Values from experiment

- Zr3Y4O12 (δ-phase, rhombohedral, R-3, hexagonal axes, Z = 3, X-ray powder diffraction): unit-cell volume (measured) 748 Å³
- UN (Fm-3m, Z = 4, diffraction): unit-cell volume (measured) 116 Å³
- C10H20MgO12 (P-1, 43 atoms per cell, 296 K, diffraction): unit-cell volume (measured) 380 Å³
- CaAl4O7 (C2/c, Z = 4, 295 K, diffraction): unit-cell volume (measured) 596 Å³
- NiCO3 (gaspeite, R-3c, hexagonal axes, Z = 6): unit-cell volume (measured) 271 Å³
- Rb2C2 (Pnma, Z = 4, powder): unit-cell volume (measured) 435 Å³
- Ti3TlN (perovskite, Pm-3m, 5 atoms per cell): unit-cell volume (measured) 74 Å³
- V3Ga (Cr3Si type (A15), Pm-3n, Z = 2): unit-cell volume (measured) 112 Å³